Simulation summary

Al4P2AsSb [P3m1] by DFT-PBEsol (remark: without LO-TO splitting) -> highest optical phonon frequency at Γ 441 cm-1
Co3Si [Cmcm, #63] by DFT-PBEsol -> mean atomic volume 10.3 A^3/atom
Sc8GeAs3Te4 [R-3m, #166] by DFT-r2SCAN -> ε″ (interband, 3 eV) 9.8, ε″ (interband, 5 eV) 8.8
Na2AgYF6 [P2_1/c, #14] by DFT-HSE06 -> calculated bandgap 4.80 eV
4H-SiC (000-1) with a Pd3B overlayer by r²SCAN with HSE06 band edges (remark: this method failed its lab check) -> n-type barrier height 1.36 eV, p-type barrier height 1.78 eV
Rb2ZrSi2O7 [P21/m] by DFT-r2SCAN -> Zr-site V_zz 3.42 ×10²¹ V/m², quadrupole asymmetry parameter for zirconium 0.13, Zr quadrupolar coupling constant C_Q (absolute value) 14.5 MHz, highest zero-field quadrupole resonance frequency of the Zr nuclei 4.35 MHz
ordered GeSe0.75S0.25 [P-1, #2] by r²SCAN+rVV10 -> incompressibility 29 GPa
Zr3Fe8Ir [R3m, #160] by DFT-r2SCAN -> Zr 4d orbital occupancy per atom 3.2, DOS-weighted average of E − E_F over occupied Zr 4d states -2.50 eV, Fe 3d orbital occupancy per atom 6.7, DOS-weighted average of E − E_F over occupied Fe 3d states -2.62 eV, Ir 5d orbital occupancy per atom 8.0, DOS-weighted average of E − E_F over occupied Ir 5d states -2.93 eV
Ag3GeF7 [Cm, #8], conduction electrons by HSE06+SOC -> thermopower at 300 K for a doping level of 1e+18 cm⁻³ -422 uV/K, thermopower at 300 K for a doping level of 1e+19 cm⁻³ -230 uV/K, thermopower at 300 K for a doping level of 1e+20 cm⁻³ -78 uV/K
Rh3Zn2Si [Cmmm] by DFT-r2SCAN -> density of states at the Fermi level 0.22 per eV per atom
NaTaxNb1−xO3 (x = 0.5)/KNbO3 heterostructure (substrate: NaTa0.5Nb0.5O3(001)) by a dielectric-dependent hybrid+SOC -> valence band offset of the first layer with respect to the second layer -0.171 eV, calculated E_g(first layer) 3.959 eV, calculated E_g(second layer) 2.997 eV
Na3CrH6 [R-3, #148] by PET-OMat-S (machine-learned potential) -> formation energy -0.15 eV atom⁻¹
MgPb2Sn2S5 [R3m, #160], (11-20) surface, film thickness 6.0 Å by DFT-r2SCAN -> CBM depth below vacuum 3.81 eV
Ag2SnTeS2 [Imm2, #44] by HSE06+SOC -> undoped a-axis Seebeck coefficient at 600 K -266 uV/K, undoped a-axis Seebeck coefficient at 900 K -232 uV/K, Seebeck coefficient S_b of the undoped material at 600 K -787 uV/K, Seebeck coefficient S_b of the undoped material at 900 K -512 uV/K, Seebeck coefficient S_c of the undoped material at 600 K -482 uV/K, Seebeck coefficient S_c of the undoped material at 900 K -305 uV/K
Sc4RhPt5 [C2/m, #12] by DFT-r2SCAN -> Sc 3d orbital occupancy per atom 1.8, DOS-weighted average of E − E_F over occupied Sc 3d states -3.16 eV, Rh 4d orbital occupancy per atom 8.4, DOS-weighted average of E − E_F over occupied Rh 4d states -2.53 eV, Pt 5d orbital occupancy per atom 9.0, DOS-weighted average of E − E_F over occupied Pt 5d states -3.77 eV
FePd5Cu6 [Immm, #71] by DFT-r2SCAN -> Fe-site V_zz 5.29 ×10²¹ V/m², quadrupole asymmetry parameter for iron 0.04
ZnV2O4 [I4_1/a, #88] by r²SCAN+U -> mean atomic volume 10.6 A^3/atom [experiment: ZnV2O4 (Fd-3m): volume 10.62 Å³/atom (diffraction)]
LaCuO2 [P6_3/mmc, #194], under biaxial strain of -0.5% in the (0001) plane by DFT-r2SCAN -> a-axis lattice constant 3.824 Å, unit-cell parameter c 11.35 Å, density ρ 5.418 g/cc, average distance from each atom to its closest neighbor 1.962 Å, shortest O–X distance (X in the first shell) 1.804 Å, maximum first-shell bond length around oxygen 1.804 Å
damaraite (Pb3O2(OH)Cl) by r²SCAN+rVV10 -> Pb 6s orbital occupancy per atom 1.7, centroid of the occupied Pb 6s PDOS (E_VBM = 0) -5.82 eV, Pb 6p orbital occupancy per atom 1.1, centroid of the occupied Pb 6p PDOS (E_VBM = 0) -2.67 eV, O 2p orbital occupancy per atom 4.9, centroid of the occupied O 2p PDOS (E_VBM = 0) -2.73 eV
ordered Hg0.25Cd0.75S [P-43m, #215], sulfur-on-cadmium antisite, at the chemical potential limit most favorable to the defect by r²SCAN+rVV10 with HSE06 band edges (remark: further charges may be stable) -> defect formation energy ΔH_D,q (q = -2, E_F = E_V) 4.99 eV
Y6Mn2Ga [Immm, #71] by DFT-r2SCAN -> formation energy -0.13 eV atom⁻¹
Pd3Sn (100) (Pm-3m)/BaH2 (100) (Pnma) stack by r²SCAN+rVV10 (remark: this method failed a lab check: work of separation) -> work of separation per unit area 2.09 J/m^2
Zr2PtAuAl2 [P-6m2, #187] by DFT-r2SCAN -> G 65.5 GPa, Young modulus 171 GPa, Poisson's ratio 0.30, density ρ 9.67 g/cc, incompressibility K 140 GPa, universal elastic anisotropy (A_U) 0.42
Hf3ZnN [Cmcm, #63] by DFT-r2SCAN -> N quadrupolar coupling constant C_Q (absolute value) 0.210 MHz, highest zero-field quadrupole resonance frequency of the N nuclei 0.194 MHz
La7Mo7O30 [R-3, #148] by r²SCAN+U -> high-frequency edge of the phonon DOS 877 cm-1, DOS-weighted average phonon frequency ω_av 351 cm-1, Debye temperature θ_D from the average phonon frequency 673 K, largest gap in the vibrational density of states (VDOS) 22 cm-1, ZPVE 65.3 meV/atom, specific heat at constant volume at 298 K 0.397 J/g·K
Rb4Ag2SbAs [Amm2, #38] by r²SCAN+rVV10 shifted to the HSE06 gap -> static refractive index n(0) 2.55, high-frequency relative permittivity 6.51, 589 nm refractive index 3.15, Δn (long-wavelength limit) 0.389, 589 nm birefringence 0.682, photon energy hν at the 1 per micron onset of direct absorption 2.30 eV
V5Si3 (100) (I4/mcm)/Ag2BaGeS4 (001) (I-42m) interface by r²SCAN+rVV10 with HSE06 band edges (remark: this method failed a lab check: a barrier's change between two metals on one substrate) -> n-type barrier height 0.823 eV, p-type barrier height 0.804 eV
CoMn2O6 [C2/m, #12] by DFT-HSE06 -> calculated 1L band gap 2.91 eV
K17Fe5O16 [Cm] by r²SCAN+U -> C46 -2.3 GPa
Y4SbTe7 [P-4m2] by r²SCAN+rVV10 -> DOS at E_F with SOC 0.14 per eV per atom
Cs2Sc2UTe6 [C2/m, #12] by r²SCAN+rVV10 -> Te 5s orbital occupancy per atom 1.8, centroid of the occupied Te 5s PDOS (E_VBM = 0) -10.58 eV, Te 5p orbital occupancy per atom 4.7, centroid of the occupied Te 5p PDOS (E_VBM = 0) -2.09 eV
NbCoAl5 [P4/mmm] by DFT-PBEsol -> formation energy -0.37 eV atom⁻¹